DFT results

tetragonal Ni₅Be₂H₂ (P4/mmm) was studied in r²SCAN, where its density equals 7.43 g/cm³, its energy above competing phases equals 12 meV/atom, its cohesive energy equals 4.15 eV/atom and its states at Fermi level equals 0.43 per eV per atom.
wurtzite CdTe was studied in r²SCAN, where its energy relative to the zinc blende structure equals 3.09 meV/atom.
Hg in 10 nm of Ga17In19N36 was studied in VASP (PBE+U), where its level above the valence edge equals 0.7093 eV, its barrier to electron capture equals 0.224 eV and its log10 of the SRH lifetime equals -7.33 s.
cubic CsSrH₃ (Pm-3m) was studied in a fit to the RPA's screening (on r2SCAN's bands), where its inverse range of the screening equals 1.15 Å⁻¹.
Within HSE06@PBE, trigonal MgZnO₂ (P3m1) is found to have a calculated smallest direct gap of 3.593 eV. Experimentally, MgZnO2 (alloy, P63mc) has a band gap of 4.5 eV (film).
monoclinic Cd₃GaSb₃ (Cc) was studied in r2SCAN+rVV10, where its energy of formation equals 0.0 eV/atom.
The (11-20) surface of SnGe2 (P3m1) (6.3 Å film, hydrogen-capped) was studied in GGA-PBEsol, where its calculated band gap equals 0.9 eV.
orthorhombic Ge₃TeS₂ (Pnma) was studied in r²SCAN (remark: without LO-TO splitting), where its top optical phonon equals 318 cm-1.
Within r²SCAN, tetragonal KAg₂GeTe₄ (I-42m) is found to have a bulk modulus of 29 GPa.
Within GGA-PBE, YCr3(BO3)4 (R32) is found to have a largest atomic moment of 2.39 μB, a magnetisation of 0.18 T and a lead of parallel spins over the best other order of -1 meV per magnetic atom.
hexagonal Sb₂Si₃O₉ (P6₃/m) was studied in HSE, where its calculated band gap equals 5.5 eV.
Within GGA-PBEsol, trigonal RhCu (P3m1) is found to have a resistivity from phonons at 300 K (in the basal plane) of 10.98 μΩ cm, a resistivity from phonons at 300 K (along c) of 13.27 μΩ cm, an electron-phonon coupling constant λ of 0.304 and an electrons' mean free path at 300 K of 7.123 nm.
triclinic ScTi₆Cl₁₄ (P1) was studied in r2SCAN+U+rVV10, where its density equals 2.88 g/cm³ and its energy above competing phases equals 21 meV/atom.
zinc-blende AlP (F-43m) (+1.6% biaxial strain in the (110) plane) was studied in WC, where its energy relative to the unstrained cell equals 5.569 meV/atom and its mean in-plane stress, positive in tension equals 2.745 GPa.
tetragonal In₂PSb (P-4m2) was studied in GGA-PBEsol, where its bulk modulus equals 52 GPa.
Within GGA-PBE, rhombohedral KAsF₆ (R-3m) is found to have a calculated band gap of 5.0 eV.